DFT results

According to DFT (r2SCAN), CoPdMnNi [R-3m] (superlattice, 2/2 stacking) (remark: doubtful) has an average volume per atom of 12.8 Å³ per atom. At the r2SCAN+rVV10 level, Y4SbTe3 [Pm-3m] shows an average volume per atom of 29.0 Å³ per atom. According to PET-OMat-S (machine-learned potential), Y3NbRu4 [P4/mmm] has an average volume per atom of 18.8 Å³ per atom. At the hybrid DFT (HSE06) level, Ag2InAlSe2S2 [C2] shows an average volume per atom of 24.7 Å³ per atom. According to DFT (PBEsol), Li3ClI2 [Imm2] (-0.75% biaxial strain in the (001) plane) has an average volume per atom of 27.3 Å³ per atom. At the SevenNet-0 (machine-learned potential) level, BaPtSn2Si [I4mm] shows an average volume per atom of 24.9 Å³ per atom. According to DFT (r2SCAN), SrFe2Si2 [I4/mmm] has an average volume per atom of 17.8 Å³ per atom. At the DFT (r2SCAN) level, PbHg2O4 [C2/m] shows an average volume per atom of 15.7 Å³ per atom. At the DFT (r2SCAN) level, Ca2Y3Mg2 [Cmmm] shows an average volume per atom of 33.0 Å³ per atom. According to DFT (r2SCAN), Zr2Zn [Cmcm] has an average volume per atom of 20.0 Å³ per atom. At the DFT (r2SCAN) level, Hf2Mo2C3 [R-3m] shows an average volume per atom of 12.7 Å³ per atom. According to DFT (PBEsol), SrCl2 [Pnma] has an average volume per atom of 29.2 Å³ per atom. As measured, SrCl2 (Fm-3m) has a volume of 28.23 Å³/atom (diffraction). According to DFT (r2SCAN), Y2ZrPd9 [P4/mmm] has an average volume per atom of 16.8 Å³ per atom. According to DFT (r2SCAN), Ag2CoCr2S6 [C2/m] has an average volume per atom of 19.4 Å³ per atom. According to DFT (r2SCAN), CaPd3Ge [P4mm] has an average volume per atom of 18.5 Å³ per atom. According to DFT (r2SCAN), LiMgInO3 [Imm2] has an average volume per atom of 10.2 Å³ per atom.